## B2 NiAl [Pm-3m], at 7.5 GPa
r2SCAN results
cell volume per atom: 11.3 Å3/atom
measured: NiAl (Pm-3m) at ambient pressure: volume = 11.96 Å³/atom (diffraction)

## matlockite-type BiOBr
DD-RSH-CAM with spin-orbit coupling results
calculated bandgap difference (lowest direct − fundamental, DD-RSH-CAM): 0.32 eV

## cubic intermetallic TiMo [Pm-3m, #221]
r2SCAN results
calculated density: 7.62 g/cm3
decomposition energy ΔE_d (compound minus competing phases): 115 meV/atom
cohesive energy: 5.16 eV per atom
D(E_F): 1.81 per eV per atom

## (0001) rhombohedral lithium strontium nickel phosphide Li2Sr3Ni3P2 surface [R-3m, #166]
PET-MAD (on structures that it relaxed, not DFT) results
dissociative adsorption barrier of gas-phase N2 (MLIP, on MLIP-relaxed structures): 3.24 eV
activation energy for N2* dissociation (ML potential energies and geometries): 3.61 eV